Compound & Symmetry & Functional & Formation enthalpy [eV per atom] & experiment \\
\hline
Sc₂Fe₃Be & P6₃/mmc & r2SCAN & -0.11 & - \\
double perovskite Ba₂CaReO₆ & Fm3̄m & r2SCAN & -2.78 & - \\
CdZnTi₂O₆ & R3 & r2SCAN & -2.56 & - \\
Tl2NiVF6 & I4/mmm & PBE & -1.99 & - \\
LuFe₂Si₂ & I4/mmm & PBE & -0.66 & - \\
Li₇Mg & P6̄m2 & PBE & -0.02 & - \\
RbPd₃Bi₄ & P3̄m1 & r2SCAN & -0.31 & - \\
Sr₂NiRhO₆ & Fm3̄m & r²SCAN+U & -1.90 & - \\
LiMgPdSn & F4̄3m & PET-OMAD-S (machine-learned potential) & -0.62 & - \\
Sr3C6Se2Cl2 & P-3m1 & r²SCAN+rVV10 & -1.37 & - \\
ThAl₂ & Fd3̄m & r2SCAN & -0.44 & ThAl2 (P6/mmm): formation enthalpy = -140 kJ/mol, or -0.485 eV/atom (298 K, direct synthesis calorimetry) \\
LuSF & R3̄m & r2SCAN & -3.23 & - \\